| Compound | Symmetry | System | Method | Remark | Result | experiment |
|---|---|---|---|---|---|---|
| LiBiBr4 | C2/m | - | r2SCAN+rVV10 | - | effective mass of holes in the c direction 0.96 m₀; mh* normal to the bc plane 2.4 m₀; hole mass along the b-axis 2.9 m₀ | - |
| Fe3AlGe(10-11) slab | R-3m | FeAl termination above Ge | DFT-r2SCAN | - | directionally averaged tensile surface stress -2.5 N/m | - |
| VMoPd8 | P4/m | on the lattice of VMoNi8 | DFT-r2SCAN | - | density of states within about 0.2 eV of the Fermi energy 0.635 states/eV per atom; G_Hill 215.9 GPa; Hill-averaged Young's modulus 589.6 GPa; c11 966.0 GPa; c12 560.1 GPa; c13 657.5 GPa | - |
| Ga2GeV12S24 | Imm2 | - | DFT-r2SCAN | - | n(Ga 4s) per atom summed over filled states 1.0; DOS-weighted average of E − E_VBM over occupied Ga 4s states -8.68 eV; n(Ga 4p) per atom summed over filled states 1.7; n(Ge 4s) per atom summed over filled states 1.3; DOS-weighted average of E − E_VBM over occupied Ge 4s states -11.12 eV; n(Ge 4p) per atom summed over filled states 2.1 | - |
| Dy2O3 | P-3m1 | Fe on Dy's site | r2SCAN with HSE06 band edges | - | number of unpaired electrons outside 4f shells in charge state +3 2; number of unpaired electrons outside 4f shells in charge state +2 3; number of unpaired electrons outside 4f shells in charge state +1 4; number of unpaired electrons outside 4f shells in charge state 0 5; number of unpaired electrons outside 4f shells in charge state -1 4; number of unpaired electrons outside 4f shells in charge state -2 3 | - |
| ZrTe | P4/nmm | -2.4% biaxial strain in the (001) plane | r2SCAN+D3(BJ) | - | lowest Γ-point phonon frequency excluding acoustic modes (imaginary reported as negative) 75.24 1/cm | - |
| V2O5 | Pnma | - | DFT-r2SCAN | - | E_f -2.47 eV/atom | V2O5 (Pmmn): formation enthalpy = -2.296 eV/atom (powder, 298 K, standard enthalpy quoted from the CRC Handbook) |
| F-43m SiC(110) on F-43m InAs(110) | - | - | r2SCAN+rVV10 | - | ideal work of separation 1.57 J/m²; closest atomic contact across the interface 2.26 angstrom; interface dipole 0.488 eV | - |
| Mo(100) slab | Im-3m | half a layer of Mo termination above Mo | DFT-r2SCAN | - | directionally averaged tensile surface stress 4.4 N/m | - |
| Sc5TiAs6 | C2/m | - | DFT-r2SCAN | - | Ti-site Vzz 0.19 ×10²¹ V/m²; electric field gradient asymmetry η at the titanium nucleus 0.18; Ti quadrupolar coupling magnitude 1.15 MHz; maximum titanium nuclear quadrupole resonance (NQR) frequency 0.246 MHz | - |
| Cs2CdSn3Se8 | P212121 | point defect Al_Sn, site 4a at 0.23 0.43 0.98 | r2SCAN+rVV10 with HSE06 band edges | further charges may be stable | ZPL energy for electron capture by the 0 charge state 1.27 eV; Franck–Condon shift for electron capture at charge 0 0.61 eV; mean phonon energy of the q → q − 1 electron-capture transition with q = 0 20 meV; Huang–Rhys factor (lower bound) for electron capture in the 0 charge state 30.2; classical CC-diagram barrier to nonradiative electron trapping by a defect of charge 0 0.18 eV; emission maximum assuming radiative electron capture by a center of charge 0 0.66 eV | - |
| ScMn3P3 | Cm | - | r2SCAN+rVV10 | - | total magnetic moment per atom 0.10 μ_B/atom | - |
| RbCeSeS | R3m | - | r2SCAN+rVV10 | - | depth of the other spin channel's band edge below the valence band maximum 1.73 eV; opposite-spin CBM relative to the overall CBM 0.16 eV | - |
| MgY2SiO6 | R-3 | - | DFT-PBEsol | - | me* 1.40 m₀ | - |
| In2MnCdF6 | Fm-3m | on the lattice of In2MnZnF6 | rev-vdW-DF2 | - | largest atomic spin magnetic moment 4.449 Bohr magnetons | - |
| C14H18Br2N2S2 | P-1 | - | r2SCAN+rVV10 | - | S quadrupolar coupling magnitude 27.4 MHz; maximum sulfur nuclear quadrupole resonance (NQR) frequency 14.5 MHz; Br-site Vzz 80.5 ×10²¹ V/m²; electric field gradient asymmetry η at the bromine nucleus 0.04; Br quadrupolar coupling magnitude 601 MHz; maximum bromine nuclear quadrupole resonance (NQR) frequency 301 MHz | - |
| Rb2HgAsI6 | Fm-3m | (211) surface | r2SCAN+rVV10 | - | E_surf 0.22 J/m² | - |
| Ca2ZnSi2O7 | P-421m | (100) surface, ending in O over Ca, from the bulk band edges | DFT-r2SCAN | - | surface electron affinity (EA) 2.70 eV | - |
| melt-quenched amorphous SiNO (atomic ratio Si:N:O = 36.4:18.2:45.5) | - | point defect H_O, mean over sites | DFT-HSE06 | this method missed its lab check in oxides; a learned potential made the glass; HSE06 spreads holes too much in silica; only 2 of 6 sites gave a value | vertical level position in the gap measured from EV, charge change -1 to 0 1.22 eV; vertical charge transition level below the CBM, charge -1 to 0 3.98 eV | - |
| melt-quenched amorphous Se-S-Si-Te (28 at.% S, 18 at.% Si and 15 at.% Te, balance Se) | - | - | r2SCAN with HSE06's shift | a learned potential made the glass; this method failed a lab check: Tauc gap, between like materials | computed Tauc bandgap Eg 1.251 eV | - |
| Na2SnGeTe4 | Fmm2 | - | PET-OMat-S (machine-learned potential) | - | lowest Γ-point phonon frequency excluding acoustic modes (imaginary reported as negative) 27.15 1/cm | - |
| V4W3Mo4 | C2/m | - | DFT-r2SCAN | - | n(V 3d) per atom summed over filled states 3.9; occupied V 3d band center relative to the Fermi level -1.60 eV; n(W 5d) per atom summed over filled states 5.0; occupied W 5d band center relative to the Fermi level -2.54 eV; n(Mo 4d) per atom summed over filled states 5.3; occupied Mo 4d band center relative to the Fermi level -2.55 eV | - |
| ZrMo2O8 | C2/m | holes | r2SCAN + spin-orbit coupling | - | largest ratio of power factor to scattering time at 300 K 12 ×10¹⁰ W/(m K² s); largest ratio of power factor to scattering time at 600 K 23 ×10¹⁰ W/(m K² s); largest ratio of power factor to scattering time at 900 K 28 ×10¹⁰ W/(m K² s) | - |
| CdPbBr6 | R-3 | - | DFT-PBEsol | - | lowest Γ-point phonon frequency excluding acoustic modes (imaginary reported as negative) 20.92 1/cm | - |